Computed values

compound & symmetry & method & remark & result & experimental value \\
\hline
TaCaNa5P4 & Cc & HSE06 & - & computed least direct gap 2.30 eV; computed band gap with spin-orbit coupling 2.08 eV; computed least direct gap with spin-orbit coupling 2.30 eV & - \\
Li2ZrP2O8 & P-3 & HSE06 & - & computed least direct gap 5.71 eV; computed band gap with spin-orbit coupling 5.66 eV & - \\
Zn4CdSe5 & I-4m2 & HSE06 & - & computed least direct gap 2.11 eV; computed band gap with spin-orbit coupling 1.98 eV; computed least direct gap with spin-orbit coupling 1.98 eV & Cd0.2Zn0.8Se (alloy, zincblende, F-43m): band gap = 2.37 eV (film, 300 K, spectroscopic ellipsometry) \\
AcHgRb2F8 & P-1 & r2SCAN & - & computed least direct gap 1.21 eV; computed band gap with spin-orbit coupling 0.87 eV & - \\
Mo2Y2O7 & Fd-3m & r2SCANh & - & computed least direct gap 0.92 eV; density 5.93 g/cm³; energy above competing phases 23 meV/atom & - \\
Nd2La4O9 & C2/m & HSE06 & 4f levels left out & computed least direct gap 5.13 eV & - \\
SnNS & P21/c & HSE06 & - & computed least direct gap 1.99 eV; computed band gap with spin-orbit coupling 1.90 eV; computed least direct gap with spin-orbit coupling 1.95 eV & - \\
Ag2LaSbSe4 & Imma & HSE06 & - & computed least direct gap 1.36 eV; computed band gap with spin-orbit coupling 0.61 eV; computed least direct gap with spin-orbit coupling 1.26 eV & - \\